First-principles data

Q: What does r2SCAN meta-GGA give for TiRh3Zn2 (space group Cmmm)?
A: The reflectance dip wavelength is 550 nm and the R at the reflectance dip is 49 %.

Task: estimate the DFT (PBEsol) result for Fe₂Ir (space group C2/m).
Answer: electronic DOS in a window of about ±0.2 eV centered on the Fermi energy 1.098 states/eV per atom, spin polarisation near the Fermi level -1.88 % and largest atomic spin magnetic moment 2.448 μ_B

Task: estimate the r2SCAN meta-GGA result for Y₂NiIr₃Si₄ (space group P4̄m2).
Answer: bare plasma frequency ωpl 4.14 eV, rms band velocity at the Fermi level 4.78 ×10⁵ m/s, λ × ρ0 14.8 ×10⁻¹⁶ Ω m², ωp,min 2.42 eV, maximum plasma frequency 4.77 eV and best-axis ρλ 11.3 ×10⁻¹⁶ Ω m²

Q: What does PBEsol+DMFT give for CaRu₂S₅O (space group Cm) (uniaxial [100] strain of -1%)?
A: The max. long-lived d moment (PM state) is 0.200 μ_B, the maximum equal-time d-shell moment is 1.443 μ_B and the effective mass enhancement is 1.245.

Task: estimate the r2SCAN + spin-orbit coupling result for Ti₃SnO₈ (space group Immm).
Answer: spin-orbit-induced spin splitting in the valence band 0.00 meV, valence-band spin-splitting coefficient α 0.00 eV Å, spin splitting ΔCB 0.00 meV and conduction-band spin-splitting coefficient α 0.00 eV Å

Q: What does r2SCAN meta-GGA give for ScGaO₃ (space group P6₃cm) (at T = 300 K)?
A: The third- to second-order force ratio F3/F2 in percent at classical thermal displacements is 15, the 4ph percentage of the scattering rate of heat-carrying modes is 3 and the off-diagonal contribution to lattice thermal conductivity in percent is 6.

Task: estimate the r2SCAN meta-GGA result for alpha-OsP₄ (space group P2₁/c) (at T = 300 K).
Answer: lattice contribution to the thermal conductivity 21 W/m·K, κL (isotopically pure) 21 W/m·K, lattice thermal conductivity κL for 100 nm grains 8.8 W/m·K, lattice thermal diffusivity αL 9.7 mm²/s, volumetric heat capacity at constant volume 2.15 MJ/(m³ K) and Cv-weighted anharmonic phonon linewidth as % of frequency 0.52

Task: estimate the r2SCAN+SOC result for IrRhPt10 (space group C2/m) (+4.5% biaxial strain in the (001) plane, other dimensions held).
Answer: calculated band gap Eg 0.0 eV

Q: What does r2SCAN meta-GGA give for Ti₃Nb₂Mo₃ (space group Immm)?
A: The optical reflectivity R at 450 nm is 56 %, the optical reflectivity R at 550 nm is 60 %, the optical reflectivity R at 633 nm is 61 % and the optical reflectivity R at 650 nm is 61 %.

Q: What does HSE06 hybrid DFT give for B-Ta₂O₅ ((001) biaxial strain, ε = +1%)?
A: The d_max from O to its first coordination shell is 2.150 Å and the strain component in the direction normal to (001) is -0.769 %.

Q: What does r2SCAN meta-GGA give for InNbO₄ (space group Cmcm)?
A: The volume per atom is 15 Å³/atom.
Experimentally, InNbO4 (P2/c) has a volume of 11.96 Å³/atom (diffraction).

Q: What does r2SCAN+rVV10 give for Cs2PoI6 (space group Fm-3m)?
A: The ΔHf is -1.0 eV per atom.

Task: estimate the r2SCAN meta-GGA result for Ag2ZnIn2S5 (space group Cm) (at 300 K).
Answer: lattice thermal conductivity κL in the a direction 1.1 W/m·K, lattice thermal conductivity along the b axis 1.8 W/m·K and lattice thermal conductivity along [001] 0.93 W/m·K

Task: estimate the r2SCAN meta-GGA result for a (001)-oriented surface of LaSn₂ (space group Cmmm) (outermost layer half a plane of La₂Sn, subsurface 3 Sn).
Answer: work function φ 2.8 eV

Task: estimate the r2SCAN meta-GGA result for MgIrPt2 (space group Cmmm).
Answer: bare plasma frequency ωpl 7.00 eV, rms band velocity at the Fermi level 6.48 ×10⁵ m/s, λ × ρ0 6.86 ×10⁻¹⁶ Ω m², ωp,min 6.05 eV, maximum plasma frequency 7.96 eV and best-axis ρλ 5.60 ×10⁻¹⁶ Ω m²

Q: What does r2SCAN meta-GGA give for LaCuZnGe₂ (space group I4̄m2)?
A: The electronic DOS at the Fermi energy is 0.29 per eV per atom.

Q: What does r2SCAN meta-GGA give for Pd₂AgBi (space group Fm3̄m)?
A: The electronic DOS at the Fermi energy is 0.34 per eV per atom.

Q: What does r2SCAN meta-GGA give for TiTaPt₂ (space group Cmmm)?
A: The dNN(Pt–Pt) is 2.80 Å and the minimum Ti–Ta interatomic distance is 2.80 Å.

Q: What does DFT (PBEsol) give for Ta₂V₄FeIr (space group Pm)?
A: The electronic DOS in a window of about ±0.2 eV centered on the Fermi energy is 0.705 states/eV per atom.

Task: estimate the r2SCAN meta-GGA result for Zr₂IrPt₅ (space group Pbam).
Answer: calculated band gap Eg 0.0 eV

Task: estimate the r2SCAN meta-GGA result for ZrPd₄Zn₂Ga (space group P4/mmm).
Answer: ΔHf -0.6 eV per atom

Q: What does r2SCAN and HSE06 give for double perovskite Sr₂TbRuO₆?
A: The ωLO,max is 727 cm⁻¹.

Q: What does the study of a defect in HSE06 (with r2SCAN+rVV10's lattice and size correction) give for a substitutional Br impurity at the Te site (Br(Te)) in LaAl₃Te₆ (space group P4/ncc)?
A: The Br donor level below the conduction band minimum (HSE06) is 0.09 eV, the HSE06 defect acceptor level above the VBM is 1.87 eV and the HSE06 energy separation between the deepest defect level and the nearest band edge is 0.09 eV.

Task: estimate the r2SCAN meta-GGA result for Ti₃RhIr₂Ga₃ (space group P6̄2m) (remark: metallic, and in good metals electrons carry most of the heat).
Answer: bulk modulus divided by modulus of rigidity 2.22, speed of longitudinal sound waves 5.46 km/s, transverse elastic wave velocity vt 2.90 km/s, average sound speed v_avg 3.24 km/s, Debye temperature θD 392 K and glass limit of κ_lat 1.0 W/m·K

Task: estimate the r2SCAN meta-GGA result for NaBa3SbO6 (space group R-3c).
Answer: bulk modulus divided by modulus of rigidity 2.07, speed of longitudinal sound waves 5.00 km/s, transverse elastic wave velocity vt 2.71 km/s, average sound speed v_avg 3.03 km/s, Debye temperature θD 353 K and glass limit of κ_lat 0.89 W/m·K

Task: estimate the HSE06 hybrid DFT result for Ca3CeTi4O12 (space group Pm).
Answer: calculated band gap in one spin channel 2.31 eV

Task: estimate the r2SCAN meta-GGA result for Ag₅PTe₂S₄ (space group Amm2).
Answer: imaginary part of the interband dielectric function at 0.5 eV 16, imaginary part of the interband dielectric function at 0.75 eV 2.7, imaginary part of the interband dielectric function at 1 eV 1.3, imaginary part of the interband dielectric function at 1.25 eV 1.5, imaginary part of the interband dielectric function at 1.5 eV 4.1 and imaginary part of the interband dielectric function at 2 eV 7.2

Q: What does r2SCAN meta-GGA give for Sr₄LaAg₅ (space group P4/mmm)?
A: The electronic DOS at the Fermi energy is 0.88 per eV per atom.

Q: What does r2SCAN meta-GGA give for Sr₂Mg₃Rh₂ (space group C2/m)?
A: The electric field gradient Vzz at Sr is -6.66 ×10²¹ V/m², the strontium electric field gradient (EFG) asymmetry parameter is 0.63, the absolute value of the nuclear quadrupole coupling constant of strontium is 49.1 MHz, the highest zero-field quadrupole resonance frequency of the Sr nuclei is 7.92 MHz, the electric field gradient Vzz at Rh is -5.16 ×10²¹ V/m² and the rhodium electric field gradient (EFG) asymmetry parameter is 0.77.

Q: What does r2SCAN+rVV10 give for C11H19N4O4P (space group P-1)?
A: The C 2p orbital occupancy per atom is 2.8, the centroid of the occupied C 2p PDOS (E_VBM = 0) is -4.66 eV, the H 1s orbital occupancy per atom is 0.6, the centroid of the occupied H 1s PDOS (E_VBM = 0) is -5.35 eV, the P 3p orbital occupancy per atom is 1.1 and the centroid of the occupied P 3p PDOS (E_VBM = 0) is -5.73 eV.

Q: What does r2SCAN meta-GGA give for Pt2Cu (space group C2/m)?
A: The calculated density is 17.69 g/cm^3, the energy above the convex hull of competing phases is 14 meV/atom, the cohesive energy per atom is 5.23 eV per atom and the DOS at the Fermi level is 0.72 per eV per atom.

Task: estimate the r2SCAN meta-GGA result for Ca₃Ni₃Zn₈ (space group Immm).
Answer: real permittivity ε′ at 633 nm -11 and imaginary part of the dielectric function at 633 nm 17